DFT results

crystal & space group & system & method & remark & result & measured \\
\hline
Tc$_2$SrO$_6$ & P$\bar{3}$1m, no. 162 & - & DFT (r2SCAN) & the magnetic order is undecided & largest atomic magnetic moment 1.20 μ_B; μ_0M_s 0.00 T; unsigned degree of spin polarisation at E$_F$ 0.0 %; energy of the lowest non-ferromagnetic order relative to the ferromagnetic state -1 meV per magnetic atom & - \\
sanmartinite (zinc tungstate) & - & (001) face, 5.0 Å film & HSE06@PBE & - & surface electron affinity χ 3.36 eV & - \\
GaZnIr$_3$Cr & P4/nmm, no. 129 & - & DFT (r2SCAN) & - & volume per atom 13.7 Å^3/atom & - \\
AgCuIn2 & P-3m1 & - & WC & - & ΔH$_f$ 0.02 eV per atom & - \\
RuVN & P4/nmm, no. 129 & - & revTPSS & - & mean density of states in a window of roughly ±0.2 eV centred on E$_F$ 0.763 states/eV per atom & - \\
PdBr$_4$ & P2/c, no. 13 & - & rev-vdW-DF2 & - & calculated E$_g$ (direct) 0.33 eV & - \\
double perovskite OsBa$_2$LiO$_6$ & - & - & DFT (r2SCAN) & - & crystal density 7.09 g/cm³; crystal binding energy relative to isolated atoms 5.31 eV per atom; density of states at the Fermi energy 0.35 per eV per atom & - \\
L12 SnPt$_3$ & Pm$\bar{3}$m, no. 221 & at 6 GPa & DFT (LDA) & - & volume per atom 15.3 Å^3/atom & SnPt3 (Pm-3m) at ambient pressure: volume 16.00 Å³/atom (diffraction) \\